DFT results

Crystal, Symmetry, Case, Functional, Remark, Result, expt.
MgCo6P4, P-6m2, -, r²SCAN, the magnetic order is undecided, largest local moment 0.49 μ_B; μ_0M 0.19 T; unsigned degree of spin polarisation at E_F 27 %; ferromagnetic stabilization energy relative to the lowest competing magnetic order 3 meV per magnetic atom, -
LuAuO₂, R3̄m, "gap: HSE06, wavelength: 589, thickness: 500", "r²SCAN+rVV10 with independent particles and HSE06's gap, at 589 nm", -, refractive index n at 589 nm (below the direct band gap) 2.46; double refraction at 589 nm (if that is longer than the direct-gap wavelength) 0.257, -
LiSmS₂, P6₃mc, -, r²SCAN, -, mass per unit volume 4.22 g/cm³; ΔE vs. competing phases 32 meV per atom, -
RbLaTi₂O₆, Pmm2, -, r²SCAN, -, cell volume per atom 12.3 Å3/atom, -
HfPdPb, F4̄3m, at the lattice parameters of HfPdSn, LDA, -, computed band-gap energy 0.33 eV, -
NaLiS, P6₃/mmc, -, a symmetry test for piezoelectricity, -, "magnitude of the longitudinal piezoelectric coefficient d_33 along c 0.0 pC/N; maximum thickness-mode coupling k_t² for longitudinal bulk acoustic waves 0.0 %; d_33,max 0.0 pC/N; e_33,max 0.00 C/m2; maximum effective transverse piezoelectric coefficient e31,f 0.00 C/m2; g_33,max 0 mV m/N", -
BeB₂C₂, Pbcn, -, HSE06, -, computed band-gap energy 2.17 eV, -
Y3ScB8, P6/mmm, -, PBEsol, -, B_0 178 GPa, -
AcNi2As2, I4/mmm, -, BEEF-vdW, -, cell volume per atom 19.0 Å3/atom, -
HfMoN₂, P6̄m2, -, WC, -, electronic density of states near the Fermi level (within about 0.2 eV) 0.632 states/eV per atom; average Fermi velocity 2.881 10⁵ m/s, -
Li₃AuS₂, Ibam, -, "a calculation of effective masses (r²SCAN on HSE06's structure, without spin-orbit coupling)", -, averaged hole mass from the r2SCAN meta-GGA 0.50 m_0; electron effective mass for density of states calculations 0.68 m_0; lightest principal electron mass 0.38 m_0; heaviest principal electron mass 0.47 m_0; splitting between the lowest and next conduction bands at the conduction band minimum 0.78 eV; valence-band DOS effective mass 0.76 m_0, -
Ga₃Al₃P₄As₂, Pmm2, "Sb substitutional on As (Sb_{As}) (site 2 of 2), 1/4 substitution", PBE, -, lattice parameter along the a axis 3.977 Å; lattice parameter b 3.978 Å; c 16.86 Å; average bond length at the dopant site (4 nearest neighbors) 2.598 Å; ΔV_atom/V_atom 2.147 %, -
LiGaS2, Pna21, start: HSE06, G0W0@HSE06, -, "min. E_g^dir (G0W0, HSE06 start) 5.11 eV; minimum direct gap minus fundamental gap (G0W0 on HSE06) 0.00 eV", "band gap 4.15 eV (orthorhombic Pna21, single crystal, optical absorption)"
L12 Pd₃Pb, -, -, PET-OMAD-S (machine-learned potential), -, cell volume per atom 16.5 Å3/atom, volume 16.16 Å³/atom (diffraction)
KYS2, R-3m, +3% biaxial strain in the (0001) plane, r²SCAN, -, static dielectric constant κ 11.9, -
3R-CuAlO₂, -, under 4 GPa, PBEsol, -, "frequency of the lowest Γ-point optical mode (negative values denote imaginary frequencies) 152.1 cm^-1; average high-frequency dielectric constant 5.709; κ_l,avg (300 K) 69.67 W m⁻¹ K⁻¹; basal-plane (⊥ c) lattice thermal conductivity at T = 300 K 65.61 W m⁻¹ K⁻¹; c-axis lattice thermal conductivity at 300 K 77.80 W m⁻¹ K⁻¹; average κ_L at 300 K (isotopically pure) 70.73 W m⁻¹ K⁻¹", "CuAlO2 (R-3m) at ambient pressure: electronic permittivity 5.1 (single crystal, in the basal plane, fit to refractive-index dispersion from interference fringes); CuAlO2 (delafossite, R-3m) at ambient pressure: thermal conductivity 3.5 W/(m K) (298 K, bulk material), thermal conductivity 3.5 W/(m K) (298 K)"
Hf₂As₂BrI, Pmm2, "isolated sheet, 1-layer-thick film", PBE+D3(BJ), -, cleaving energy 0.33 J/m², -
Na3MnRhO3F2, P3m1, -, r²SCAN+U, -, mass per unit volume 4.45 g/cm³; ΔE vs. competing phases 53 meV per atom, -
NaPb3, Pm-3m, -, r²SCAN, doubtful, average Fermi velocity 6.359 10⁵ m/s, -
AgGaTe₂, I4̄2d, -, PBEsol, without LO-TO splitting, ω_max(Γ) 201 cm^-1, -
ordered Cs₀.₅Rb₀.₅S₄, C2, -, r²SCAN, -, net spin moment 0.00 μ_B/atom, -
"CdTe, doped with 10^16.9 cm⁻³ Na, grown at 650 °C with anion share 1", -, -, VASP (PBEsol), -, base-10 logarithm of the hole concentration per cm³ 17.54; E_A − E_V 0.0498 eV; log10 of the compensating charge concentration in cm⁻³ 15.37, -
Ra2LaI2Br5, P21/m, -, r²SCAN+rVV10, -, ΔE_f -2.28 eV per atom, -
HfTaTi₂N₄, I4̄m2, -, PBEsol, -, mass per unit volume 10.43 g/cm³; average distance from each atom to its closest neighbor 2.142 Å; lattice parameter along the a axis 4.336 Å; c 8.656 Å; average nearest-neighbor distance at the 6-coordinate Ta site 2.175 Å, -
wurtzite CdO(112̄0) surface, -, 5.5 Å thick layer, PBEsol, -, surface energy per unit area 0.88 J/m², "CdO (Fm-3m): mean surface energy 0.5 J/m² (rough surface enthalpy from heat of dissolution of powder, heat of solution calorimetry)"
AcTc₄Sn₂, Cmmm, -, isotropic Eliashberg theory in PBEsol, -, superconducting critical temperature T_c from the isotropic Eliashberg equations 0.0 K, -
GaAlS2, P3m1, "temperature: 300, bands: hse06, carriers: holes, doping: 19", "strained cells' levels (r²SCAN, without spin-orbit coupling)", -, deformation potential E_def of the valence band 3.7 eV, -
MgNb₂S₄, Pm, -, r²SCAN, -, mass per unit volume 4.44 g/cm³; ΔE vs. competing phases 7 meV per atom; E_coh per atom 5.21 eV per atom, -
Hg₂O, P2₁/c, -, r²SCAN+rVV10, -, mass per unit volume 12.18 g/cm³; ΔE vs. competing phases 23 meV per atom; E_coh per atom 1.72 eV per atom, -
Na₄Fe₇O₁₂, C2, -, r²SCAN+U, -, ΔE_f -1.71 eV per atom, -
double perovskite Cs2AgInBr6, Fm-3m, -, r²SCAN+rVV10, -, electron effective mass for density of states calculations 0.21 m_0; lightest principal electron mass 0.21 m_0; heaviest principal electron mass 0.21 m_0; splitting between the lowest and next conduction bands at the conduction band minimum 4.33 eV; valence-band DOS effective mass 3.96 m_0; hole effective mass in the lightest direction 0.64 m_0, -
HgS, P6₃/mmc, -, PBE, doubtful: it includes the strain energy of another functional's geometry, ΔE relative to the ZB phase 257.8 meV per atom, -